Computed values

crystal	space group	system	method	atomic volume [A^3/atom]	experiment
TiCuSn	P63mc	-	DFT (r2SCAN)	16.8	-
NbRuPtTi	P4mm	-	DFT (r2SCAN)	15.5	-
NOTi2	I4_1/amd, no. 141	-	DFT (r2SCAN)	9.6	-
zinc-blende AlP	-	-	GFN1-xTB (tight binding)	21.5	-
BaH8Mg2Rh	R-3m, no. 166	-	r2SCAN+rVV10	10.6	-
I3PbRb	Cmcm, no. 63	-	r2SCAN+rVV10	42.9	-
ordered Mg2Sn0.5Ge0.5	P4/mmm, no. 123	-	PET-OMAD-S (machine-learned potential)	23.5	-
Br2O2W	Pmma, no. 51	-	rev-vdW-DF2	25.0	-
Au2SO4	I41/a	-	r2SCAN+rVV10	14.4	-
beta-tin Si	I41/amd	-	MACE-MPA-0 (machine-learned potential)	15.2	Si (Fd-3m): volume 20.02 Å³/atom (298 K, diffraction)
InSe2Tl	I4/mcm, no. 140	-	HSE06+D3	26.6	volume 27.77 Å³/atom (diffraction)
rhombohedral Sb	-	at 1 GPa	PET-OMat-S (machine-learned potential)	31.1	Sb (R-3m) at ambient pressure: volume 30.21 Å³/atom (299 K, diffraction)
Al2Co2S3Se2	C2, no. 5	-	DFT (r2SCAN)	21.3	-
NiPtRu2	P2/m, no. 10	at 12 GPa	PET-OMAD-S (machine-learned potential)	12.6	-
CuAu-ordered AlGaAs2	P-4m2	-	DFT-PBE	23.8	-
AuCu3-type In3Y	Pm-3m, no. 221	+1% biaxial strain in the (001) plane	DFT (LDA)	23.3	unstrained In3Y (Pm-3m): volume 24.33 Å³/atom (diffraction)